DFT results

crystal  space group  case  theory  volume [Å³/atom]  measured
C₂Mg  Pmn2₁  non-spin-polarized  r2SCAN+rVV10  12.7  -
La4NiZn  P21/m  -  r2SCAN meta-GGA  30.0  -
TiNiAl2  P4/mmm  -  r2SCAN meta-GGA  13.8  -
TiV2C  Cmmm  -  r2SCAN meta-GGA  12.3  -
NTi₄V  Cmc2₁  -  r2SCAN meta-GGA  14.6  -
B3 ClLi  -  -  r2SCAN+rVV10  20.1  ClLi (Fm-3m): volume 17.00 Å³/atom (diffraction)
PdRh₂Zn₃Zr₃  P6̄2m  -  r2SCAN meta-GGA  16.9  -
C15H17N5O  P-1  -  r2SCAN+rVV10  8.7  -